First-principles data

- Mg4AuGa (P4/mmm, no. 123): DFT (r2SCAN) mean atomic volume 22 Å³/atom
- Ta2NbC3 (I4/mmm, no. 139): DFT (PBEsol) mean atomic volume 11 Å³/atom
- NiCr2O4 (nickel chromite) (Ima2, no. 46): r2SCAN+U mean atomic volume 10 Å³/atom; vs observed: NiCr2O4 (I41/amd): volume 10.07 Å³/atom (diffraction)
- δ′-dititanium nitride, +0.75% (110) biaxial strain: DFT (PBEsol) mean atomic volume 12 Å³/atom; vs observed: unstrained Ti2N (I41/amd): volume 12.58 Å³/atom (diffraction)
- P4SO6 (P21/c, no. 14), P = 3 GPa: r2SCAN+rVV10 mean atomic volume 14 Å³/atom
- LiTi(HF2)F4 (P-1, no. 2): HSEsol mean atomic volume 15 Å³/atom
- zincblende gallium phosphide: DFT (PBEsol) mean atomic volume 20 Å³/atom; vs observed: volume 20.24 Å³/atom (diffraction)
- AgHg2GaSe3S (Cm): DFT (r2SCAN) mean atomic volume 26 Å³/atom